First-principles data

Formula & Symmetry & Case & Method & Remark & net magnetic moment μ [Bohr magnetons per atom] & experimental value \\
\hline
orthorhombic MnFeCo2 & Imm2, No. 44 & - & r²SCAN & - & 2.46 & - \\
tetragonal MgSb2 & I4122, No. 98 & - & r²SCAN & - & 0.00 & - \\
L12 Fe3Pt & Pm-3m & - & r²SCAN & - & 2.34 & saturation moment per atom 2.2 μB (Cu3Au (L1_2) type, ordered, extrapolated to 0 K, magnetization) \\
monoclinic La6RuSe5 & C2/m, No. 12 & - & r2SCAN+rVV10 & - & 0.11 & - \\
UCoAs2 & P4/nmm & - & r²SCAN & - & 0.14 & net moment 0.45 μB/atom (roughly) \\
orthorhombic Sr2Cr2O5 & Pmmm, No. 47 & alternating spin-up and spin-down (001) planes & r²SCAN & doubtful & 0.11 & - \\
tetragonal CrMnCo2 & P4/mmm, No. 123 & - & r²SCAN & - & 0.69 & - \\
tetragonal Fe2MnAl & P4mm, No. 99 & - & r²SCAN & - & 2.07 & Fe2MnAl (L2_1, Fm-3m): saturation moment per atom 0.395 μB \\
Mg2Fe3Ga & R-3m & - & MS-PBEl & - & 1.14 & - \\
Pb2TiO(AsO4)2 & C2/c & - & HSE06 & - & 0.00 & - \\
tetragonal Sc2Ni2Rh4P & I4/mmm, No. 139 & - & r²SCAN & - & 0.05 & - \\
orthorhombic Hf4Fe3Rh & Pmmm, No. 47 & - & r²SCAN & - & 0.00 & - \\
Cu2MnSiSe4 & I-42m & - & TASK & - & 0.62 & - \\
trigonal Cs2Li4ReO6 & P-3m1, No. 164 & - & GGA-PBEsol & - & 0.08 & - \\
tetragonal Cd2CuZnO4 & P-42m, No. 111 & - & GGA-PBEsol & - & 0.13 & - \\
rhombohedral Li6PaO6 & R-3m, No. 166 & - & r²SCAN & - & 0.08 & - \\